Experiments find that LaCrSb3 (Pbcm, along c, 300 K) has a resistivity of 105 μΩ cm.